{"formula": "orthorhombic MnCoPtNi", "sg": "No. 47", "case": "-1.5% (001) biaxial strain", "xc": "r2SCAN meta-GGA", "remark": "without LO-TO splitting", "highest phonon wavenumber at q = 0 (without LO–TO splitting) [1/cm]": 278}
{"formula": "L12 AuCu3", "sg": "No. 221", "measured": "formation enthalpy = -29 kJ/mol (320 K)", "xc": "r2SCAN meta-GGA", "ΔE_f [eV/atom]": -0.04}
{"formula": "monoclinic Cu2ZnSiTeS3", "sg": "No. 8", "xc": "HSE06 hybrid DFT", "clamped-ion dielectric permittivity ε(∞)": 6.83, "refr. index": 2.61, "optical birefringence": 0.103, "below-gap reflectance": 0.199, "clamped-ion polarisability [Å³ per formula unit]": 25.0}
{"formula": "MnSiO3", "sg": "C2/c", "xc": "HSE06 hybrid DFT", "computed band gap [eV]": 4.23}
{"formula": "rhombohedral YScPTe", "sg": "No. 160", "xc": "r2SCAN meta-GGA", "rigidity modulus [GPa]": 53.5, "Young's modulus (Y) [GPa]": 131, "Poisson's ratio": 0.23, "theoretical density [g/cm³]": 5.08, "bulk modulus −V(∂P/∂V) [GPa]": 79.6, "elastic anisotropy (universal index)": 0.08}
{"formula": "tetragonal KIr4Si3", "sg": "No. 123", "xc": "r2SCAN meta-GGA", "computed band gap [eV]": 0.00}
{"formula": "orthorhombic LaHgS2", "sg": "No. 51", "xc": "r²SCAN+SOC", "computed band gap [eV]": 0.00}
{"formula": "rhombohedral Bi4Se2S", "sg": "No. 166", "xc": "r²SCAN+rVV10", "ΔE_f [eV/atom]": -0.31}
{"formula": "monoclinic Na4Cd3(CO3)4(OH)2", "sg": "No. 14", "xc": "r²SCAN+rVV10", "conduction-band effective mass [m_0]": 0.67}
{"formula": "VMnCo4Si2", "sg": "R-3m", "xc": "r2SCAN meta-GGA", "V_zz(V) [×10²¹ V/m²]": -0.55, "η_Q(V)": 0.00, "absolute value of the nuclear quadrupole coupling constant of vanadium [MHz]": 0.693, "maximum vanadium nuclear quadrupole resonance (NQR) frequency [MHz]": 0.149, "V_zz(Mn) [×10²¹ V/m²]": 0.65, "η_Q(Mn)": 0.00}
{"formula": "tetragonal Ti4Zn3In", "sg": "No. 123", "xc": "r2SCAN meta-GGA", "magnetic transition temperature (MFA) [K]": 384, "magnon bandwidth W [meV]": 484}
{"formula": "InTeBr", "sg": "P21/c", "case": "electrons", "xc": "HSE06+SOC", "Seebeck coefficient at 600 K and a carrier concentration of 1e+18 cm⁻³ [μV K⁻¹]": -593, "Seebeck coefficient at 600 K and a carrier concentration of 1e+19 cm⁻³ [μV K⁻¹]": -395, "Seebeck coefficient at 600 K and a carrier concentration of 1e+20 cm⁻³ [μV K⁻¹]": -206, "Seebeck coefficient at 600 K and a carrier concentration of 1e+21 cm⁻³ [μV K⁻¹]": -65}